Simulation summary

DFT (PBEsol) gives CdO₄Zn₃ (space group P-43m, cubic) (remark: doubtful: the gap is so narrow that the bands may be inverted) a mean electron effective mass of 0.06 electron masses.

GFN1-xTB (tight binding) predicts that Ti (space group P6/mmm, hexagonal) ((0001)-plane biaxial strain: -1%) (remark: without LO-TO splitting) has a highest zone-center phonon frequency of 295 cm⁻¹.

r2SCAN+rVV10 predicts that Na₃NbSe₄ (space group Pmn2₁, orthorhombic) has a density of 3.37 g/cm³, an energy above competing phases of 51 meV/atom and a cohesive energy of 3.73 eV/atom.

DFT (PBEsol) gives GaAl3Sb2As2 (space group P-4m2) (remark: doubtful) a mean electronic relative permittivity of 12.77, a mean lattice thermal conductivity at 300 K of 20.43 W/(m K), a lattice thermal conductivity across the c axis at 300 K of 23.97 W/(m K), a lattice thermal conductivity along the c axis at 300 K of 13.33 W/(m K), a mean lattice thermal conductivity at 300 K with a single isotope of each element of 20.67 W/(m K) and a long-wavelength refractive index (mean over directions) of 3.573.

DFT (PBEsol) predicts that CGeMoW (space group P3m1, trigonal) has a formation energy of 0.0 eV per atom.

a calculation of effective masses (r2SCAN on HSE06's structure, without spin-orbit coupling) gives HgK₂O₂ (space group I4/mmm, tetragonal) a mean hole mass in r2SCAN of 4.91 mₑ, a density-of-states mass of the electrons of 3.61 mₑ, an electron mass in the lightest direction of 0.71 mₑ, an electron mass in the heaviest direction of 13.77 mₑ, an electrons' distance to the next band at their edge of 1.95 eV and a density-of-states mass of the holes of 8.89 mₑ.

r2SCAN+rVV10 gives Mg(ClO2)2 (space group P21/m) a formation energy of -0.7 eV per atom.

PET-OMat-S (machine-learned potential) predicts that BCrN₂ (space group P-6m2, hexagonal) (remark: doubtful: it includes the strain energy of another functional's geometry) has a formation energy of 0.1 eV per atom.

r2SCAN meta-GGA gives BNb₂Si₃Zr₃ (space group P6₃/mcm, hexagonal) a formation energy of -0.9 eV per atom.

DFT-LDA gives fcc Ca (space group Fm-3m, cubic) a Poisson's ratio (Hill average) of 0.322, a longitudinal speed of sound in a polycrystal of 4.087 km/s, a transverse speed of sound in a polycrystal of 2.095 km/s and an elastic Debye temperature of 207.9 K. As measured, it has a Poisson's ratio of 0.31 (fcc, polycrystal, derived from measured elastic moduli), a longitudinal speed of sound of 4180 m/s (fcc (A1), 348 K), a transverse speed of sound of 2.49 km/s and a Debye temperature of 228.9 K (calorimetric, T^3 term of the low-temperature heat capacity).

DFT (PBE) gives BBrN₂Sr₂ (space group R-3m, rhombohedral) a density of 3.67 g/cm³, an energy above competing phases of -57 meV/atom and a cohesive energy of 4.97 eV/atom. Experiment gives BBrN2Sr2 (trigonal) a density of 3.77 g/cm³ (X-ray density).

r2SCAN meta-GGA gives B₂C₂Ca (space group I4/mcm, tetragonal) (NSP calculation) a density of 2.70 g/cm³ and a cohesive energy of 6.37 eV/atom.